Pd<sub>3</sub>Ba<sub>4</sub>O<sub>9</sub> in P1 was studied in HSE, where its theoretical energy gap equals 3.0 eV. Within HSE, Zn<sub>2</sub>IrSr(11-20) surface in R-3m (thickness t = 10.7 Å) is found to have a theoretical energy gap of 0.0 eV. B5N4P in I-4m2 was studied in SOGGA (remark: doubtful: the gap is so narrow that the bands may be crossed or inverted), where its theoretical energy gap equals 0.1 eV. Within HSEsol, ordered Cd<sub>0.5</sub>Zn<sub>0.5</sub>O(010) surface in Pna2<sub>1</sub> (thickness t = 13.7 Å) is found to have a theoretical energy gap of 1.9 eV. Within r2SCANh, WZnLuNaO<sub>6</sub> in P2<sub>1</sub> is found to have a theoretical energy gap of 4.6 eV. Within DFT-LDA, PbCaF<sub>4</sub> in P4/mmm is found to have a theoretical energy gap of 4.1 eV. NaSr<sub>2</sub>O<sub>2</sub>I in R-3m (lattice parameters set to Sr<sub>2</sub>AgO<sub>2</sub>I values) was studied in HSEsol, where its theoretical energy gap equals 2.6 eV. Within optPBE-vdW, ScNiSi in P-62m is found to have a theoretical energy gap of 0.0 eV. SrH<sub>2</sub>O in P2<sub>1</sub>/m was studied in r²SCAN, where its theoretical energy gap equals 3.8 eV. Within r2SCAN+rVV10, AlNbK<sub>4</sub>As<sub>4</sub> in I222 is found to have a theoretical energy gap of 0.8 eV. Within r2SCAN+rVV10, Tl4SIF in P21/m is found to have a theoretical energy gap of 1.4 eV. Within r²SCAN, Zn<sub>4</sub>Pt<sub>3</sub>Rh in P4/mmm is found to have a theoretical energy gap of 0.0 eV. Sb<sub>3</sub>AsTe<sub>6</sub> in P2<sub>1</sub>/m was studied in r2SCAN+rVV10, where its theoretical energy gap equals 0.2 eV. Experimentally, MoCaSr2O6 (P21/c) has an optical gap of 2.7 eV (at room temperature, from the onset of optical absorption). double perovskite MoCaSr<sub>2</sub>O<sub>6</sub> was studied in GW (G0W0 from r2SCAN), where its theoretical energy gap equals 4.3 eV. Within revPBE, ZnEr<sub>2</sub>BaO<sub>5</sub> in Pnma (remark: 4f levels left out) is found to have a theoretical energy gap of 3.1 eV. AlCaF<sub>5</sub> in Immm was studied in HSE, where its theoretical energy gap equals 9.5 eV.